First-principles data

Compound	Space group	Case	Method	Remark	Result	lab value
Fe2TcO5	P-3c1, no. 165	-	r2SCAN+U	-	rigidity modulus 101 GPa; tensile modulus 264 GPa	-
CdSbP	C2, no. 5	uniaxial strain ∥ [100]: +0.5%	DFT-PBEsol	-	minimum optical phonon frequency ω_min at the Γ point (imaginary modes negative) 45.42 cm^-1	-
Li5S2Cl	P21/c, no. 14	-	DFT-r2SCAN	-	closest Li–S contact distance 2.38 Å; closest Li–Cl contact distance 2.39 Å	-
Cr2UO6	P-31m, no. 162	-	r2SCAN+U	-	electric field gradient (EFG) Vzz at chromium nuclei -0.021 ×10²¹ V/m²; η of the EFG at Cr 0.00; magnitude of the Cr quadrupole coupling constant 0.076 MHz; highest zero-field quadrupole resonance frequency of the Cr nuclei 0.038 MHz; electric field gradient (EFG) Vzz at oxygen nuclei -5.11 ×10²¹ V/m²; η of the EFG at O 0.50	-
RhAsP	P21/c	-	HSE06 + SOC	-	S_undoped(600 K) 415 uV/K; S_undoped(900 K) 291 uV/K	-
YAgGa5	P4/mmm, no. 123	-	DFT-r2SCAN	-	mean Bader atomic volume of yttrium 15.3 Å³; mean Bader atomic volume of silver 19.5 Å³; mean Bader atomic volume of gallium 20.1 Å³	-
CuH	P63mc, no. 186	-	HSE06 + SOC	-	ratio of a-axis electrical conductivity to relaxation time at 900 K without doping 0.00081 ×10¹⁸ per Ω m s; intrinsic c-axis conductivity normalised by the relaxation time τ at 900 K 0.0035 ×10¹⁸ per Ω m s	-
AgAu12Al6	R-3, no. 148	-	DFT-r2SCAN	-	interband ε2 at 0.5 eV 145; interband ε2 at 0.75 eV 91; interband ε2 at 1 eV 58; interband ε2 at 1.25 eV 36; interband ε2 at 1.5 eV 24; interband ε2 at 2 eV 17	-
MgScGaO4	Imma	-	PET-OMAD-S (machine-learned potential)	-	minimum optical phonon frequency ω_min at the Γ point (imaginary modes negative) 148.2 cm^-1; lattice thermal conductivity at 300 K, averaged over x, y and z 25.37 W/m-K; mean κ_lat of the monoisotopic crystal at T = 300 K 25.64 W/m-K	-
Na3In3SnO8	R-3m, no. 166	-	DFT-HSE06	-	calculated E_gap 3.80 eV	-
Sr3Mn2FeO9	P-3m1, no. 164	-	r2SCAN+U	-	K0 172 GPa	-
LiSrCoF6	P21/c, no. 14	-	r2SCAN+U	-	mh* along b 41 mₑ	-
YInN2	I-42d, no. 122	-	DFT-PBEsol	doubtful	reciprocal of the direction-averaged inverse hole effective mass 2.213 mₑ	-
RbBe2P3O10	C2/c, no. 15	absolute temperature 600 K	DFT-r2SCAN	-	median mean free path of heat carriers 2.1 nm; median group velocity vg of the heat carriers 2.3 km s⁻¹; κ-weighted median phonon relaxation time 0.99 ps	-
ScZrS	P4/nmm, no. 129	-	DFT-r2SCAN	-	Sc-3d N(EF) per eV per Sc atom 0.74; Zr-4d N(EF) per eV per Zr atom 1.38; S-3p N(EF) per eV per S atom 0.054	-
SrBr2	Pnma, no. 62	-	r2SCAN+rVV10	-	mean atomic volume 34.1 A^3/atom	volume 37.65 Å³/atom (diffraction)